RbAuSe2 (Cmcm, #63); r²SCAN+rVV10 shifted to the HSE06 gap; refractive index at 589 nm (along a) 1.79; refractive index at 589 nm (along b) 2.74; refractive index at 589 nm (along c) 3.46
Bi2Se3 (0001)/ScNbO4 (010) stack; r²SCAN+rVV10; work of separation 0.334 J/m²; shortest distance across 2.99 Å; interface dipole -0.242 eV
Ba2V2O7 (C2/m, #12), Pb incorporated on the Ba sublattice, 1 out of 6; PBEsol+U; calculated widest gap near the Fermi level 3.114 eV; calculated gap between filled and empty levels 3.114 eV [experiment: undoped Ba2V2O7 (P-1): band gap 3.09 eV (powder, UV-visible absorption edge)]
KNa3Ag2Sb2 (Pm, #6); r²SCAN+rVV10; energy above hull 20 meV/atom; cohesive energy 2.45 eV/atom; density 4.24 g/cm³; formation energy with spin-orbit coupling -0.416 eV/atom
Zr5Si2.25Ir0.75 (P63/mcm, #193), substitutionally disordered alloy; r2SCAN; volume 19.4 Å³ per atom
Rb2PdCrS4 (Fddd); r²SCAN+rVV10; calculated least direct gap 0.50 eV
Ni2AuCd (P4/mmm, #123), -0.5% [100] uniaxial strain; BEEF-vdW; lowest optical phonon at the zone centre (negative if imaginary) 77.07 cm⁻¹
TaC on 3C-SiC(110); r²SCAN with HSE06 band edges (remark: this method failed its lab check); electron barrier 0.34 eV; hole barrier 1.88 eV
MgLa2Zn4Si3 (P-4m2, #115), Ni incorporated on the Zn sublattice (site 3 of 3), 6.25% Ni doping; HSE06; density of states within about 0.4 eV of the Fermi level 0.208 states/eV per atom
CaIrZn2 (Cmcm, #63); r2SCAN; density 7.98 g/cm³
alpha-Al2O3 (R-3c, #167), pair made of Zn incorporated on the Al sublattice and La incorporated on the Al sublattice; PBE0; transition level above valence band (+1/0) 1.07 eV; transition level above valence band (0/-1) 2.04 eV
V3SI3Br4 (Cm); r²SCAN+U+rVV10; electrons per atom (filled shells, Br 4p) 5.4; band centre from the valence band top (filled shells, Br 4p) -3.00 eV
PuB2O6 (C2, #5); r²SCAN+rVV10 shifted to the HSE06 gap; onset of direct absorption at 1 per μm 3.41 eV; calculated onset above band gap 0.06 eV; onset of direct absorption at 10 per μm 4.40 eV; direct absorption at 589 nm 0.00 per μm; efficiency of an ideal solar cell 0.5 μm thick by direct absorption 1.4 %
cubic NbN (100)/Bi2GeTe4 (0001) stack; r²SCAN+rVV10; shortest distance across 3.07 Å
Ca2La2Zn (Cmcm, #63); vdW-DF3-opt1; density of states within about 0.4 eV of the Fermi level 1.201 states/eV per atom; energy of mixing from Ca4Zn and La4Zn in the I4/mmm structure 51.21 meV/atom
C8H11NO7 (P-1), (1-10) surface, ending in HO over O; r²SCAN+rVV10; surface energy 0.18 J/m²
Ga2AlN3 (Imm2, #44), interstitial H atom; DD-RSH-CAM; transition level above valence band (+1/-1) 3.32 eV; transition level below conduction band (+1/-1) 1.01 eV
Ni5SnGe (P4/mmm); r2SCAN; reflectance (450 nm) 48 %; reflectance (550 nm) 59 %; reflectance (633 nm) 63 %; reflectance (650 nm) 63 %
TaNi2Al5(100) surface (I4/mmm, #139), 3.9 Å slab; SG4; work function 4.37 eV
CsHgPd2F8 (P-1, #2); r²SCAN shifted to the HSE06 gap; refractive index at 589 nm (at 8° from c) 1.19; refractive index at 589 nm (at 36° from a) 1.71; refractive index at 589 nm (at 43° from b) 1.86
amorphous zirconium-titanium-hafnium (55 at.% Zr, 38 at.% Ti and 7 at.% Hf); r2SCAN (remark: a learned potential made the glass); density 6.400 g/cm³; mean coordination 12.044; mean bond length 3.082 Å; formation energy 0.138 eV/atom
Ca2In3Sn (Cm, #8); PET-OMAD-S (machine-learned potential); energy of formation -0.46 eV per atom
PtPd2Cd (P4/mmm, #123); HSE06; lowest optical phonon at the zone centre (negative if imaginary) 103.1 cm⁻¹
CsKNaI3 (P21/m, #11); r²SCAN+rVV10; energy above hull 60 meV/atom; cohesive energy 2.79 eV/atom; density 3.58 g/cm³; formation energy with spin-orbit coupling -1.581 eV/atom